CaF2-type NiSi2: calculated and measured properties

Plasma energy
- calculated, r²SCAN, from the optical spectrum: 5.37 eV
- calculated, r²SCAN: 5.36 eV
- calculated, vdW-DF2: 6.007 eV
- calculated, MS-PBEl: 5.479 eV
- calculated, optB86b-vdW: 5.651 eV
- calculated, PBEsol: 5.541 eV
- calculated, GAM: 5.568 eV
- calculated, PBE: 5.67 eV
- calculated, LDA: 5.642 eV
- calculated, r²SCAN, from the Fermi surface: 5.46 eV
- calculated, r²SCAN+rVV10: 5.317 eV
- calculated, BEEF-vdW: 5.699 eV
- measured: 4.6 eV (Drude fit to optical constants)

Volume
- calculated, LDA: 12.81 Å³/atom
- calculated, optB88-vdW: 13.6 Å³/atom
- calculated, BLYP: 14.28 Å³/atom
- calculated, HSE06: 13 Å³/atom
- calculated, optPBE-vdW: 13.69 Å³/atom
- calculated, mBEEF: 12.84 Å³/atom
- calculated, PBE: 13.46 Å³/atom
- calculated, vdW-DF: 14.3 Å³/atom
- calculated, SevenNet-0 (machine-learned potential): 13.4 Å³/atom
- calculated, r²SCAN: 13.01 Å³/atom
- calculated, PBEsol: 13.05 Å³/atom
- calculated, vdW-DF2: 14.59 Å³/atom
- calculated, MS0: 13.05 Å³/atom
- calculated, BEEF-vdW: 13.45 Å³/atom
- measured: 13.17 Å³/atom (diffraction)

Density
- calculated, LDA: 4.968 g/cm³
- calculated, r²SCAN+rVV10: 4.91 g/cm³
- calculated, r²SCAN: 4.89 g/cm³
- calculated, PBE: 4.727 g/cm³
- calculated, revTPSS: 4.92 g/cm³
- calculated, PBEsol: 4.873 g/cm³
- measured: 4.83 g/cm³
- measured: 4.8 g/cm³ (cubic, calculated from X-ray lattice constants)
- measured: 4.803 g/cm³ (cubic)
- measured: 4.93 g/cm³

Melting point
- calculated, PET-OMat, by thermodynamic integration, by a universal potential: 1245 K
- measured: 993 °C, or 1266 K (CaF2 type)
- measured: 990 °C, or 1263 K (approximate)

Formation energy
- calculated, PBEsol: -0.451 eV/atom
- calculated, LDA: -0.46 eV/atom
- calculated, HSE06: -0.353 eV/atom
- calculated, RPBE: -0.266 eV/atom
- calculated, revTPSS: -0.426 eV/atom
- calculated, the RPA on formation and cohesion (on PBEsol's orbitals): -0.25 eV/atom
- calculated, MACE-MPA-0 (machine-learned potential): -0.352 eV/atom
- calculated, SevenNet-0 (machine-learned potential): -0.375 eV/atom
- calculated, vdW-DF2: -0.044 eV/atom
- calculated, PBE: -0.348 eV/atom
- calculated, SevenNet-l3i5 (machine-learned potential): -0.361 eV/atom
- calculated, optB86b-vdW: -0.336 eV/atom
- calculated, vdW-DF-C09: -0.384 eV/atom
- calculated, r²SCAN: -0.351 eV/atom
- measured: -87.7 kJ/mol, or -0.303 eV/atom (formation enthalpy, thermochemical value of Oelsen and Samson-Himmelstjerna)

Resistivity at 300 K
- calculated, PBEsol: 10.89 μΩ cm
- calculated, r²SCAN: 11.58 μΩ cm
- calculated, phonons alone in r²SCAN, at 300 K: 11.69 μΩ cm
- measured: 50 μΩ cm (approximate)

Lattice constant a
- calculated, PBE: 5.444 Å
- calculated, r²SCAN: 5.384 Å
- calculated, LDA: 5.358 Å
- calculated, PBEsol: 5.39 Å
- measured: 5.406 Å (cubic Fm-3m, diffraction)
- measured: 5.4 Å (C1)
- measured: 5.395 Å (fluorite)

Thermal expansion at 300 K
- calculated, first-order quasi-harmonic phonons in HSE06 (with r²SCAN's k-mesh correction): 10 10⁻⁶/K
- calculated, PET-OMAD-S (machine-learned potential): 11.46 10⁻⁶/K
- calculated, PBEsol: 9.892 10⁻⁶/K
- calculated, r²SCAN: 9.9 10⁻⁶/K
- calculated, r²SCAN, quasi-harmonic to first order: 9.9 10⁻⁶/K
- calculated, fully quasi-harmonic phonons in HSE06 (with r²SCAN's k-mesh correction): 10.5 10⁻⁶/K
- measured: 12.06 10⁻⁶/K

Entropy at 300 K
- calculated, r²SCAN: 62.67 J/(K mol NiSi2)
- calculated, PET-OMAD-S (machine-learned potential): 64.17 J/(K mol NiSi2)
- calculated, PBEsol: 64.83 J/(K mol NiSi2)
- measured: 65.3 J/(mol K) (standard entropy, 298 K)